MoNi₅Al₆ (P4/mmm) was studied in DFT (r2SCAN), where its calculated band gap equals 0.00 eV. Within hybrid DFT (HSE06), BaPbOI2 (C2/m) is found to have a calculated band gap of 3.47 eV. CoRhCu₂Al₈ (P422) was studied in DFT (r2SCAN), where its calculated band gap equals 0.00 eV. Within DFT (r2SCAN), BaCeNi₂N₂ (Pmn2₁) is found to have a calculated band gap of 0.00 eV. rock-salt BaSe (Fm3̄m) was studied in GW (G0W0 from PBEsol), where its calculated band gap equals 3.16 eV. Experiment gives it a band gap of 3.7 eV. Within HSE06@PBE, TlBiTeSe (C2/m) is found to have a calculated band gap of 0.48 eV. Within DFT (r2SCAN), vacancy-ordered double perovskite Cs2SnBr6 (Fm-3m) is found to have a calculated band gap of 1.82 eV. Within DFT (r2SCAN), AuGaAl (F4̄3m) is found to have a calculated band gap of 0.00 eV. Within DFT (r2SCAN), SiCO₄ (P2₁) is found to have a calculated band gap of 7.29 eV. Ga2AlP2N (I-4m2) was studied in DFT (PBEsol), where its calculated band gap equals 0.62 eV. Within hybrid DFT (HSE06), Pb₂CdBr₆ (P3̄) is found to have a calculated band gap of 3.91 eV. Within hybrid DFT (HSE06), Mg2PtBr2 (P-3m1) is found to have a calculated band gap of 0.00 eV. Within HSE06@PBE, InGaN₂ (R3̄m) ((0001) plane strained biaxially by -2%) is found to have a calculated band gap of 1.78 eV. When In0.5Ga0.5N (alloy, wurtzite, P63mc) is measured, the band gap is 1.75 eV (film, 295 K, optical absorption). Within DD-r²SCANH with spin-orbit coupling, Na2Li3AuS3 (Cccm) is found to have a calculated band gap of 4.03 eV. Within revTPSS, Pb2WO5 (Pnma) is found to have a calculated band gap of 1.63 eV. Measurements on Pb2WO5 (C2/m) find a band gap of 3.9 eV (powder, UV/Vis reflectance absorption edge). Si2GeSn (Pmm2) (+2.25% biaxial strain in the (001) plane, other dimensions held) was studied in DFT (PBEsol), where its calculated band gap equals 0.00 eV.